| formula | symmetry | system | experiment | theory | remark | result |
|---|---|---|---|---|---|---|
| Al5GaPN2Sb3 | Cm | - | - | SevenNet-0 (machine-learned potential) | - | shear modulus (Hill average) 17.96 GPa; Young's modulus (Hill average) 49.25 GPa; Poisson's ratio (Hill average) 0.371; longitudinal speed of sound in a polycrystal 4.518 km/s; transverse speed of sound in a polycrystal 2.048 km/s; elastic Debye temperature 251.9 K |
| O3-NaCoO2 | - | - | highest zone-centre phonon = 586 cm⁻¹ (powder, Raman scattering) | DFT (PBEsol) | without LO-TO splitting | highest zone-center phonon 577 cm⁻¹ |
| Ba2HfVS6 | Fm-3m | - | - | DFT (r2SCAN) | - | calculated band gap 0.0 eV |
| HfGe2/CdS(0001) Schottky contact | - | - | - | DFT (r2SCAN) | - | interface energy -0.48 J/m² |
| Ag3 Au1 F6 | P21/c, monoclinic | - | - | hybrid DFT (HSE06) | - | calculated least direct gap 2.20 eV; calculated band gap with spin-orbit coupling 2.21 eV; calculated least direct gap with spin-orbit coupling 2.25 eV |
| Ca2Pt4Ga3Al | P-4m2 | - | - | DFT (r2SCAN) | - | quadrupole coupling size (Al) 4.34 MHz; highest NQR line (Al) 1.30 MHz |
| amorphous 49.3La2O3·28.4SiO2·22.4ZrO2 | - | - | - | r²SCAN+rVV10 | a learned potential made the glass | mean Born charge (La) 4.07 e; mean Born charge (O) -2.39 e; mean Born charge (Si) 3.13 e; mean Born charge (Zr) 4.77 e |
| Tb(CH3ON)2(HCO2)3 | C2 | - | - | DFT (r2SCAN) | 4f levels left out | calculated band gap 5.2 eV |
| Au2 Cu4 Ni3 | C2/m, monoclinic | - | - | DFT (r2SCAN) | - | magnetic moment 0.1 μB per atom |
| 2L-Bi2S3 | - | - | - | r²SCAN+rVV10 | this method failed a lab check: work of separation | work of separation 0.27 J/m² |
| Fe1 Mg4 O5 | P-1, triclinic | - | - | r²SCAN+U | - | calculated least direct gap 2.99 eV |
| Nd1 Se2 Tl1 | R-3m, rhombohedral | p-type transport | - | r²SCAN with spin–orbit coupling | - | highest power factor over relaxation time (300 K) 2.2 ×10¹⁰ W/(m K² s); highest power factor over relaxation time (600 K) 6.2 ×10¹⁰ W/(m K² s); highest power factor over relaxation time (900 K) 13 ×10¹⁰ W/(m K² s) |